With r2SCAN, we obtain for Al3IrSc2 in R-3m a quadrupole coupling size (Al) of 5.95 MHz and a highest NQR line (Al) of 1.78 MHz. Calculations on Li2MgSc4Ge2Si6O24 in P-1 with PBE0 yield a theoretical least direct gap of 7.13 eV, a density of 3.25 g/cm³ and an energy above competing phases of 41 meV/atom. With r2SCAN, we obtain for Rh3CaO4 in Pm-3n a shear modulus of 72.2 GPa, a Young's modulus of 195 GPa, a Poisson ratio of 0.35, a density of 7.46 g/cm³, a hydrostatic bulk modulus of 213 GPa and a universal anisotropy index of 0.10. Calculations on BiYO3 in P-3m1 with rMGGAC yield a theoretical smallest direct gap of 2.816 eV. Experimentally, BiYO3 (defective fluorite-type cubic, Fm-3m) has a smallest direct gap of 3.6 eV (film, spectroscopic ellipsometry and optical transmission). With r2SCAN+rVV10 with HSE06 band edges, we obtain for F-43m ZnTe(110) on P63/mmc MoTe2(0001), fit 2 a valence offset (film less substrate) of -0.255 eV and a conduction offset (film less substrate) of 0.570 eV. With HSE06, we obtain for KFeO2 in Pbca a spin moment of Fe of 3.72 μB. In experiments on it, the ordered moment is 3.91 μB (for Fe). With HSE06, we obtain for Se_N in amorphous Si40N40O20 (mean over sites) (remark: this method failed its lab check in oxides; a learned potential made the glass; often metastable; the carrier often lies away from the defect) a transition level above valence band (+2/+1) of 0.02 eV and a transition level below conduction band (+2/+1) of 4.67 eV. Calculations on AgNO3 in R-3c with r2SCAN yield a field gradient Vzz (O) of 21.6 ×10²¹ V/m², a field gradient's asymmetry (O) of 0.82, a quadrupole coupling size (O) of 13.4 MHz and a highest NQR line (O) of 3.64 MHz.